Computed values

When the 193Ir Mössbauer spectrum of Zr5IrCu4 (P4/mmm) is calculated with r2SCAN meta-GGA, the isomer shift at Ir nuclei with respect to a metallic Ir absorber is 1.85 mm/s.
We ran DD-PBE0 on Cu substituting for Zn in Ag2ZnSiS4 (Pc) (1 in 4) and found that its calculated widest gap in the density of states around E$_{F}$ is 2.083 eV, its calculated occupied-unoccupied gap is 0.655 eV, its total spin magnetic moment of the cell is 1 Bohr magnetons and its highest spin magnetic moment among all atomic sites is 0.359 Bohr magnetons. In experiments on undoped Ag2ZnSiS4 (Pc), the optical gap is 3.28 eV (at an unstated temperature, by diffuse reflectance spectroscopy).
When a Zr vacancy defect paired with substitutional F on the O site in hafnium zirconium oxide HfZrO$_{4}$ (Pc, no. 7) (an ordered alloy) is calculated with r2SCAN meta-GGA (remark: F_O–v_Zr can rearrange into a lower defect), the transition level ε(-1/-3) measured from the VBM is 0.84 eV.
When the LaZn$_{5}$ (0001)/Tm (0001) interface is calculated with r2SCAN+rVV10, the work of separation per unit area is 3.00 J/m2, the smallest cross-interface atomic separation is 2.81 Å and the contact potential difference Φ(film) − Φ(substrate) is 1.24 eV.